Computed values

TaNb4Mo in Cmmm, +2% uniaxial strain along [100], other dimensions held | GGA-PBEsol | lowest q = 0 optical phonon frequency ν_opt (minus sign if imaginary) 111.2 cm⁻¹
neptunium platinum antimonide (NpPtSb) in No. 216 | r²SCAN | absolute value of the spin moment μS at the Np site (SOC included) 3.44 μ_B
CaHgO2 in P63/mmc | PET-OMAD-S (machine-learned potential) | C44 13.92 GPa | Hill-averaged Poisson ratio 0.336
lithium tantalum niobium oxide (Li4TaNb3O12) in No. 146 | HSE | theoretical electronic band gap Eg with SOC included 4.99 eV [experimental value: LiNb0.75Ta0.25O3 (alloy, R3c): band gap 4.1 eV (diffuse reflectance)]
MgSrSi2O6 in No. 15 | r2SCAN with spin–orbit coupling | valence-band spin splitting Δv 0.00 meV | valence-band spin-splitting coefficient α 0.00 eV Å | CB spin splitting 0.00 meV | SOC-induced spin-splitting parameter α (conduction band) 0.00 eV Å
Ce2NCl3 in No. 72 | r2SCAN+U | energy above the convex hull 0.0 meV per atom | crystal density 4.60 g/cm3
Ge5AsTe4 in I4/mmm, (101) surface, ending in half a plane of Ge over Te, Ge, Te, Ge and As | r2SCAN+rVV10 | mean in-plane tensile surface stress 0.9 N/m
rhombohedral WS2 | r2SCAN+rVV10 and r2SCAN | αe 0.002 | conduction-band polaron binding energy 0.11 meV | electron-polaron mass m_pol 0.58 m0 | hole Fröhlich parameter αh 0.003 | hole-polaron binding energy Eb 0.12 meV | effective mass of the hole polaron 0.66 m0
scandium palladium platinum silicide (Sc2Pd5PtSi) in No. 8 | r²SCAN | mean separation ⟨d⟩ between scandium and its 15 closest neighbors 3.104 Å
high carnegieite (AlNaSiO4), electrons | HSE06 with spin–orbit coupling | Seebeck coefficient at 300 K and a carrier concentration of 1e+18 cm⁻³ -409 uV/K | Seebeck coefficient at 300 K and a carrier concentration of 1e+19 cm⁻³ -217 uV/K | Seebeck coefficient at 300 K and a carrier concentration of 1e+20 cm⁻³ -69 uV/K
Ni4Zr3Ge2Si2 in No. 71 | vdW-DF-C09 (remark: doubtful: it includes the strain energy of another functional's geometry) | ΔEf -0.9 eV atom⁻¹
L12 Rh3Ti, +1.8% shear strain between [110] and [001] | LAK | electronic density of states near the Fermi level (within about 0.2 eV) 0.883 states/eV per atom | mean Fermi velocity ⟨vF⟩ 4.131 10⁵ m/s | strain energy 2.323 meV per atom | shear stress 2.831 GPa
magnesium lutetium hafnium oxide (MgLu2HfO6) in No. 148 | PET-OMAD-S+D3(BJ) (machine-learned potential) | lowest q = 0 optical phonon frequency ν_opt (minus sign if imaginary) 112.3 cm⁻¹ | mean phonon thermal conductivity κph at a temperature of 300 K 5.112 W/m·K | lattice thermal conductivity κ⊥ (normal to c) at 300 K 5.795 W/m·K | κL,c(300 K) 3.746 W/m·K | Tr(κL)/3 at 300 K with zero isotopic mass variance 5.123 W/m·K
Ti4GaIn in P-6m2 | r²SCAN | V/N 17 Å³/atom
rubidium sodium thallium bromide (Rb4NaTl3Br8) in No. 166 | r2SCAN+rVV10 shifted to the HSE06 gap | long-wavelength limit of the optical refractive index n∞ 1.82 | electronic part of the relative permittivity (εel) 3.31 | index of refraction at 589 nm 1.87 | birefringence Δn at long wavelengths 0.017 | birefringence Δn at 589 nm 0.019 | Abbe number 23
F-43m AgI(110) on Pnma Sb2Se3(100) | r2SCAN+rVV10 with HSE06 band edges | VBM of AgI relative to Sb2Se3 -0.0830 eV | CBM of AgI relative to Sb2Se3 0.852 eV
Ga2Ba2Ge2P in No. 12 | r²SCAN | Vzz(P) 8.22 ×10²¹ V/m² | EFG asymmetry parameter η at the P site 0.42
cerium phosphide (CeP2) in No. 9 | HSE | theoretical minimum vertical gap between the valence and conduction bands 1.27 eV
CLYC (YLiCs2Cl6) | r2SCAN+rVV10 | average Cs Bader charge 0.87 e | average Li Bader charge 0.92 e | average Y Bader charge 2.17 e | average Cl Bader charge -0.81 e
In2CuPSe2 in No. 119 | r2SCANh | theoretical minimum vertical gap between the valence and conduction bands 0.72 eV | theoretical electronic band gap Eg with SOC included 0.68 eV | crystal density 5.37 g/cm3 | energy relative to the most stable decomposition products 3 meV per atom
iron titanium oxide (Fe4Ti2O9) in No. 1 | r²SCAN | shear modulus G 78 GPa | Young's modulus E 207 GPa
YMg(100) (Pm-3m) on BaSrTi2O6(110) (I4mm) [perovskite (100)] | r2SCAN+rVV10 with HSE06 band edges (remark: this method failed a lab check: a barrier's change between two metals on one substrate) | Schottky barrier Φn 0.0168 eV | Schottky barrier Φp 3.29 eV
Hf-Zn compound HfZn16 in No. 63 | r²SCAN | crystal density 8.08 g/cm3 | energy relative to the most stable decomposition products 6 meV per atom | energy of cohesion 1.83 eV atom⁻¹ | total density of states (TDOS) at EF 0.22 per eV per atom
1T-SnSe2, +1.5% uniaxial strain along [1-100] | LDA | V/N 25 Å³/atom [experimental value: unstrained SnSe2 (P-3m1): volume 25.74 Å³/atom (diffraction)]